According to r2SCAN+rVV10, Pb₆Se₅ [C2/m, monoclinic] has an elastic constant C46 of 20.7 GPa.

According to r²SCAN, La₃NbO₇ [Cmcm, orthorhombic] has a G-modulus of 70.2 GPa, an elastic modulus of 178 GPa, a Poisson's ratio (μ) of 0.27, a ρ_calc of 6.27 g/cm3, an incompressibility K of 124 GPa and an elastic anisotropy (universal index) of 0.32. Experiment gives La3NbO7 (Cmcm) a Poisson's ratio of 0.267 (polycrystal, 97.3% dense, ultrasonic pulse-echo).

At the r²SCAN level, Sr2ZnIn2 [C2/m] shows a CIE 1976 lightness of 78, a CIELAB red-green coordinate a* of 3, a CIELAB b* of 3 and a C* of 4.

According to r²SCAN, SrLa2SnC [P4/mmm] has an interband imaginary permittivity ε″ at 0.5 eV of 24, an interband imaginary permittivity ε″ at 0.75 eV of 17, an interband imaginary permittivity ε″ at 1 eV of 16, an interband imaginary permittivity ε″ at 1.25 eV of 15, an interband imaginary permittivity ε″ at 1.5 eV of 14 and an interband imaginary permittivity ε″ at 2 eV of 12.

According to HSE, Rb2Sr(SeO3)2 [R-3m] has a calculated VBM–CBM gap of 5.70 eV.

According to r²SCAN, Ga₄Al [P4/mmm, tetragonal] has a G-modulus of 7.7 GPa, an elastic modulus of 22.2 GPa, a Poisson's ratio (μ) of 0.44, a ρ_calc of 5.31 g/cm3, an incompressibility K of 59.1 GPa and an elastic anisotropy (universal index) of 12.

According to r2SCAN+U, RbFe(SO₄)₂ [P3̄, trigonal] (at 300 K) has a phonon frequency below which 50% of the heat is carried of 51 1/cm and a phonon frequency below which 90% of the heat is carried of 274 1/cm.

At the r²SCAN level, ilmenite-type magnesium metagermanate [R3̄, rhombohedral] shows a lowest optical phonon frequency at Γ (imaginary shown as negative) of 210.4 1/cm, an average lattice thermal conductivity at 300 K of 17.32 W/(m·K), an in-plane (⊥ c) lattice thermal conductivity at 300 K of 18.63 W/(m·K), a κ_ph ∥ c at 300 K of 14.70 W/(m·K) and an average lattice thermal conductivity of the isotopically pure crystal at 300 K of 17.81 W/(m·K).

At the r²SCAN level, ZrTi₂Ir₂In₃ [Amm2, orthorhombic] shows an average net Bader charge per Zr atom of 1.54 e, an average net Bader charge per Ti atom of 1.43 e, an average net Bader charge per Ir atom of -1.83 e and an average net Bader charge per In atom of -0.25 e.

At the r2SCAN+rVV10 level, AgNiTe4 [P2/m] shows an Ag 4d PDOS at E_F (states/eV/Ag atom) of 0.14, a Ni 3d PDOS at E_F (states/eV/Ni atom) of 0.47, a Te 5s PDOS at E_F (states/eV/Te atom) of 0.021 and a Te 5p PDOS at E_F (states/eV/Te atom) of 0.52.

According to PET-OMat-S+D3(BJ) (machine-learned potential), the (001) surface of BaCdS2 [Pnma] (6.9 Å film) has a surface formation energy of 0.61 J m-2.

At the r2SCAN+rVV10 with HSE06 band edges level, interstitial H in Mg2HgTe3 [Cc] (in the growth that favours it most) shows a formation energy in the 0 charge state with the Fermi level at the valence band maximum of 2.50 eV and a formation energy in the -1 charge state with the Fermi level at the valence band maximum of 3.09 eV.

At the r²SCAN level, Ca₄MgIn₅ [P4/mmm, tetragonal] shows a ρλ product along the least favorable axis of 18.4 ×10⁻¹⁶ Ω m².

At the r²SCAN level, Cd₂Zn₂Te₃Se [C2, monoclinic] (remark: signs depend on the cell's orientation) shows a SHG coefficient d23 of 44.1 pm/V, a SHG coefficient d16 of -39.2 pm/V, a SHG coefficient d14 of 31.1 pm/V and a SHG coefficient d22 of 1.47 pm/V.

At the r²SCAN level, the (021) surface of ZrTiC [Pmmn] shows a surface formation energy of 1.98 J m-2.

According to r²SCAN, Gd₂ZrO₅ [Cmcm, orthorhombic] (remark: without LO-TO splitting) has a highest phonon wavenumber at q = 0 (without LO–TO splitting) of 689 1/cm.

At the r²SCAN level, Ti3Ta2N4 [P-3m1] shows a magnetic moment per atom of 0.00 μ_B/atom.

According to r2SCAN+rVV10 with HSE06 band edges, La on Sr's site in SrCa2Se3 [P-3m1] has a (0/1+) CTL above the VBM of 2.92 eV and a (0/1+) CTL below the CBM of 0.05 eV.

According to r²SCAN, LiBa₃PtO₆ [R3̄c, rhombohedral] has a plasma energy ħω_p of 0.88 eV, a Fermi velocity v_F (rms) of 0.83 ×10⁵ m/s, an interconnect figure of merit ρλ of 59.4 ×10⁻¹⁶ Ω m², a lowest plasma frequency ω_p of 0.64 eV, a highest plasma frequency ω_p in any direction of 1.22 eV and a ρλ product along the best axis of 33.7 ×10⁻¹⁶ Ω m².

According to r2SCAN+rVV10, CdSnAsP [I2₁2₁2₁, orthorhombic] has a formation energy from the elements of -0.17 eV/atom.

At the r²SCAN level, Sc4Cu2AgAl [R-3m] shows a formation energy from the elements of -0.30 eV/atom.

At the r2SCAN+rVV10 level, C₁₃H₁₃F₂NO₅ [P1̄, triclinic] shows a splitting of the top two valence bands of 0.03 eV.

At the r²SCAN level, CaTiRh [P4/nmm] shows an elastic constant C11 of 95.3 GPa, an elastic constant C12 of 74.1 GPa, an elastic constant C13 of 49.0 GPa, an elastic constant C33 of 53.7 GPa, an elastic constant C44 of 18.0 GPa and an elastic constant C66 of 33.4 GPa.

At the SOGGA level, TiZrBi [I4/mmm, tetragonal] shows a calculated VBM–CBM gap of 0.00 eV.

According to r2SCAN+rVV10, La2Se5 [Cmcm] has an atomic volume of 25.5 Å^3/atom.

At the MACE-MPA-0 (machine-learned potential) level, europium oxide chloride [R3̄m, rhombohedral] shows a lowest optical phonon frequency at Γ (imaginary shown as negative) of 69.44 1/cm.

At the GGA-PBEsol level, Cd₃MgSSe₃ [Pm, monoclinic] shows a formation energy from the elements of -0.76 eV/atom.

At the the study of a defect (r2SCAN+rVV10, against HSE06's band edges) level, the H interstitial in tetraarsenic triselenide [Pnma, orthorhombic] shows a defect formation energy at mid-gap under the most favorable growth conditions of 1.68 eV.

At the r²SCAN level, Ti₂Nb₃Zn₂ [C2/m, monoclinic] shows an elastic constant C11 of 195 GPa, an elastic constant C12 of 101 GPa, an elastic constant C13 of 105 GPa, an elastic constant C22 of 191 GPa, an elastic constant C23 of 104 GPa and an elastic constant C33 of 179 GPa.

At the r²SCAN level, LaAgF₄ [P6̄, hexagonal] shows a formation energy from the elements of -3.38 eV/atom.

At the r²SCAN level, the (100) CaThMn₄Ge₄ surface [Cmmm, orthorhombic] shows a surface formation energy of 1.21 J m-2.

At the r2SCAN+rVV10 level, C₆H₈Cl₂N₂O₂Zn [Pc, monoclinic] shows a bulk modulus K of 17 GPa.